Simulation summary

Crystal & Space group & System & Method & Remark & Result & experiment \\
\hline
C12H16I3KMnO15 & P1 & - & HSE06 & - & calculated energy gap 2.68 eV & - \\
GdAu2Zn3 & No. 191 & - & r2SCAN & - & plasma energy ħω_p 5.21 eV; root-mean-square Fermi velocity 6.79 ×10⁵ m/s; ρ·λ 14.2 ×10⁻¹⁶ Ω m²; ω_p,min 4.60 eV; highest plasma frequency ω_p in any direction 6.26 eV; resistivity–mean free path product along the best axis 11.1 ×10⁻¹⁶ Ω m² & - \\
Pb2SeS & No. 123 & +3% shear strain between [001] and [110] & HSE06 & - & calculated E_g^dir 0.616 eV; strain energy E_s 1.573 meV atom⁻¹; shear component of the stress tensor 0.600 GPa & unstrained PbS0.5Se0.5 (alloy, Fm-3m): band gap = 0.33 eV (300 K) \\
Ba4Po3Te & No. 221 & - & HSE06 & - & formation energy -1.88 eV atom⁻¹ & - \\
Al5N2As3 & No. 119 & on the lattice of Ga5N2As3 & r2SCAN & doubtful & lowest optical phonon frequency at Γ (imaginary shown as negative) 84.13 1/cm & - \\
AuRhF6 & No. 148 & - & r2SCAN and HSE06 & - & electronic contribution to the dielectric constant 7.06; ionic dielectric constant 3.89; refraction index 2.66; birefringence Δn 0.279; reflectance in the transparent region below the gap 0.205; clamped-ion polarisability 16.6 Å³ per formula unit & - \\
calcium ferrite-type magnesium aluminum oxide & - & - & r2SCAN & - & electron effective mass m_n* (density of states) 0.39 m₀; N_c at 300 K 6.2e+18 per cm³; energy offset of the second conduction band from the first 1.61 eV; hole eff. mass 3.6 m₀; valence-band density-of-states effective mass 6.5 m₀; valence band effective density of states N_v at 300 K 4.2e+20 per cm³ & - \\
I4/mmm Ca4P2O(101) on R3c Ag3AsS3(11-20) & - & - & r2SCAN+rVV10 & - & ideal work of separation (W_sep) 1.35 J/m2; shortest nearest-neighbour distance across the interface 2.49 Å; potential step due to the interface dipole -1.87 eV & - \\